DFT results

InAlN2 in I-42d | DFT-PBEsol | lowest optical phonon at the zone centre (negative if imaginary) 146.0 cm⁻¹ | mean linear thermal expansion coefficient at 300 K 3.418 10⁻⁶/K | mean Grüneisen parameter at 300 K 0.748 | heat capacity at constant pressure at 300 K 70.20 J/(mol K) | entropy at 298.15 K 66.04 J/(mol K)
Li2AuSn in F-43m | DFT-PBEsol | lowest optical phonon at the zone centre (negative if imaginary) 116.4 cm⁻¹ | mean linear thermal expansion coefficient at 300 K 20.30 10⁻⁶/K | mean Grüneisen parameter at 300 K 1.761 | heat capacity at constant pressure at 300 K 94.48 J/(mol K) | entropy at 298.15 K 135.72 J/(mol K)
beryllium (Be) in P63/mmc, at 3 GPa | PET-OMAD-S (machine-learned potential) | lowest optical phonon at the zone centre (negative if imaginary) 476.9 cm⁻¹ | mean linear thermal expansion coefficient at 300 K 9.892 10⁻⁶/K | thermal expansion coefficient across the c axis at 300 K 10.61 10⁻⁶/K | thermal expansion coefficient along the c axis at 300 K 8.463 10⁻⁶/K | mean Grüneisen parameter at 300 K 1.190 | heat capacity at constant pressure at 300 K 15.42 J/(mol K) [experiment: Be (P63/mmc) at ambient pressure: linear thermal expansion coefficient = 11 10⁻⁶/K (along c, 291 to 593 K, X-ray diffraction), Grüneisen parameter = 1.18 (from cV/beta extrapolated to 0 K), heat capacity = 16.4 J/(mol K) (298.15 K, evaluated compilation); Be (hexagonal, P63/mmc) at ambient pressure: linear thermal expansion coefficient = 12 10⁻⁶/K; Be (α, hcp, P63/mmc) at ambient pressure: linear thermal expansion coefficient = 12 10⁻⁶/K (in the basal plane, 293 K)]
gamma titanium aluminide (TiAl), at 4 GPa | PET-OMAD-S (machine-learned potential) | lowest optical phonon at the zone centre (negative if imaginary) 281.9 cm⁻¹ | mean linear thermal expansion coefficient at 300 K 9.969 10⁻⁶/K | mean Grüneisen parameter at 300 K 1.548 | heat capacity at constant pressure at 300 K 44.64 J/(mol K) | entropy at 298.15 K 46.00 J/(mol K) [experiment: TiAl (δ) at ambient pressure: standard entropy = 52.3 J/(mol K) (298 K); TiAl (L1_0, P4/mmm) at ambient pressure: linear thermal expansion coefficient = 11 10⁻⁶/K]
fluorite cadmium fluoride (CdF2) | DFT (LDA) | lowest optical phonon at the zone centre (negative if imaginary) 239.3 cm⁻¹ | mean linear thermal expansion coefficient at 300 K 15.36 10⁻⁶/K | mean Grüneisen parameter at 300 K 1.984 | heat capacity at constant pressure at 300 K 68.31 J/(mol K) | entropy at 298.15 K 79.71 J/(mol K) [experiment: linear thermal expansion coefficient = 19 10⁻⁶/K (fluorite), Grüneisen parameter = 2.45, heat capacity = 66.9 J/(mol K) (298.15 K), standard entropy = 77.4 J/(mol K) (single crystal, 298 K)]
parascandolaite (potassium magnesium fluoride) (KMgF3) | DFT-PBE | lowest optical phonon at the zone centre (negative if imaginary) 139.8 cm⁻¹ | mean linear thermal expansion coefficient at 300 K 19.63 10⁻⁶/K | mean Grüneisen parameter at 300 K 1.441 | heat capacity at constant pressure at 300 K 112.00 J/(mol K) | entropy at 298.15 K 127.50 J/(mol K) [experiment: Grüneisen parameter = 1.6]
In2NP in P-4m2 | DFT-PBEsol | lowest optical phonon at the zone centre (negative if imaginary) 85.36 cm⁻¹ | mean linear thermal expansion coefficient at 300 K 4.612 10⁻⁶/K | mean Grüneisen parameter at 300 K 0.705 | heat capacity at constant pressure at 300 K 86.48 J/(mol K) | entropy at 298.15 K 114.24 J/(mol K)
AgAl3 in R-3m | DFT-PBEsol | lowest optical phonon at the zone centre (negative if imaginary) 86.10 cm⁻¹ | mean linear thermal expansion coefficient at 300 K 18.23 10⁻⁶/K | mean Grüneisen parameter at 300 K 2.132 | heat capacity at constant pressure at 300 K 96.92 J/(mol K) | entropy at 298.15 K 123.24 J/(mol K)